When a hole trapped by its own lattice distortion in C17H15CdNO6 in C2/c, No. 15 is calculated with r2SCAN+rVV10, the EST is 0.59 eV, the trap level above the valence band edge is 1.46 eV and the strain energy of the distorted lattice is 0.87 eV.
When Cr2S3Se in P3m1, No. 156 ((0001)-plane biaxial strain: +0.5%) is calculated with DFT-LDA (remark: doubtful: the gap is so narrow that the bands may be crossed or inverted), the calculated lowest direct bandgap is 0.523 eV.
When vanadyl molybdate in P4/n, No. 85 is calculated with DFT (PBEsol) (remark: doubtful), the cell volume per atom is 13.6 A^3/atom. Experiment gives it a volume of 13.30 Å³/atom (diffraction).
We ran r2SCAN+rVV10 on K2La2SnS6 in C2/m, No. 12 and found that its energy separation between the two highest valence bands is 0.01 eV.
We ran r2SCAN meta-GGA on antiperovskite Mn3PdN in Pm-3m and found that its magnitude of CQ(N) is 0.260 MHz and its position of the highest-frequency peak in the nitrogen NQR spectrum is 0.195 MHz.
When iron pernitride in Pnnm, No. 58 is calculated with DFT (PBEsol), the cell volume per atom is 7.4 A^3/atom.
We ran r2SCAN meta-GGA on LiMgTi2VC2O3 in R3m, No. 160 and found that its K0 is 174 GPa.
When Ti3Zn2O in P4132, No. 213 is calculated with r2SCAN meta-GGA, the magnitude of CQ(Zn) is 8.47 MHz, the position of the highest-frequency peak in the zinc NQR spectrum is 2.54 MHz, the Vzz(O) is 0.98 ×10²¹ V/m², the asymmetry parameter of the electric field gradient at O is 0.00, the magnitude of CQ(O) is 0.604 MHz and the position of the highest-frequency peak in the oxygen NQR spectrum is 0.181 MHz.